Simulation summary

crystal & space group & system & expt. & theory & remark & net moment [μB per atom] \\
\hline
tetragonal Sr₃Ru₂O₇ & - & +1% biaxial strain in the (110) plane & - & r²SCAN+D3(BJ) & - & 0.34 \\
ReMn₂CuSi₅ & #44 & - & - & r²SCAN & - & 0.00 \\
YCl & #166 & - & - & r²SCAN+rVV10 & the magnetic order is undecided & 0.43 \\
Sr₂MnHfS₅ & #36 & - & - & r²SCAN & - & 0.00 \\
VAu₃ & #221 & - & - & r²SCAN+rVV10 & - & 0.00 \\
CaFe3Al9 & C2/m & - & - & r²SCAN & - & 0.39 \\
Ba2ZnReO6 & Fm-3m & - & saturation moment per atom = 0.024 μB (powder, 2 K, SQUID magnetometry) & r²SCAN & - & 0.10 \\
ZrNb3Ru4 & Pmmm & - & - & r²SCAN & - & 0.18 \\
SrY₂In₂ & #127 & - & - & r²SCAN & - & 0.10 \\
CaMnP₄O₁₂ & #15 & - & - & r²SCAN+U & - & 0.00 \\
OsTlBr₆ & #166 & - & - & HLE17 & - & 0.00 \\
MnFeS₂ & #115 & 2D form, 1 layer & - & HSE06+D3(BJ) & - & 1.75 \\
Li₃NpBr₈ & #12 & - & - & r²SCAN+rVV10 & - & 0.00 \\
UZr2C3 & Immm & - & - & r²SCAN & - & 0.00 \\
ZrVZn₄ & #216 & - & - & r²SCAN & - & 0.47 \\
Ba(SCN)2 & C2/c & - & - & r²SCAN & - & 0.00 \\